Calculated properties

r²SCAN predicts that La2CdPdO6 in P21/c has an energy above the ground-state hull of 0.0 meV/atom, an atomization energy per atom of 5.34 eV/atom and a density of 7.26 g/cc.

r2SCAN+U+rVV10 gives NH4Fe(SO4)2 in R3 a formation energy of -1.30 eV/atom.

r²SCAN predicts that Pr2Ir2O7 in Fd-3m has a per-atom electron population of the occupied Pr(5d) states of 1.2, an occupied Pr 5d band centre relative to EF of -4.69 eV, a per-atom electron population of the occupied Ir(5d) states of 6.7, an occupied Ir 5d band centre relative to EF of -3.24 eV, a per-atom electron population of the occupied O(2p) states of 4.9 and an occupied O 2p band centre relative to EF of -4.40 eV.

r2SCAN+SOC predicts that conduction-band electrons in PdSO4 in C2/c (remark: The undoped crystal's own electrons and holes change the coefficient by 10 μV/K or more up to 10¹⁸ per cm³ at 900 K, and the second set's often at heavier doping and lower temperature too. Those values hang on the gap, and on giving electrons and holes the same relaxation time. r2SCAN usually makes a gap too narrow. HSE06 gives these bands a gap of 3.15 eV) has a Seebeck coefficient S at T = 900 K and doping concentration 1e+18 cm⁻³ of -751 uV/K, a Seebeck coefficient S at T = 900 K and doping concentration 1e+19 cm⁻³ of -586 uV/K, a Seebeck coefficient S at T = 900 K and doping concentration 1e+20 cm⁻³ of -388 uV/K and a Seebeck coefficient S at T = 900 K and doping concentration 1e+21 cm⁻³ of -192 uV/K.

HSE06@PBE predicts that a (110) slab of Li2SiO3 in Cmc21 (t_film = 4.7 Å) has a theoretical Eg^dir of 5.445 eV.

r2SCAN+rVV10 predicts that TlPuBr6 in R-3 has a shortest Pu–Br distance of 2.68 Å and a shortest Tl–Br distance of 3.59 Å.

r²SCAN predicts that HgMoO4 in C2/c has a density of 7.241 g/cc, a mean NN distance of 1.845 Å, a cell length b of 6.136 Å, a cell length c of 5.139 Å, a ∠(a, c) of the conventional cell of 111.6 deg and a mean bond length at the Mo site for 4-fold coordination of 1.828 Å. Measurements on it find a = 11.282, b = 6.055, c = 5.154 Å (structure determination, on the paper's own axes).

r2SCAN+rVV10 gives Cs3CdBr5 in I4/mcm a B/G of 1.79, a P-wave velocity VP of 2.35 km/s, a S-wave velocity VS of 1.33 km/s, an average sound velocity of 1.48 km/s, a Debye characteristic temperature of 130 K and a lower limit of lattice thermal conductivity of 0.24 W/(m·K).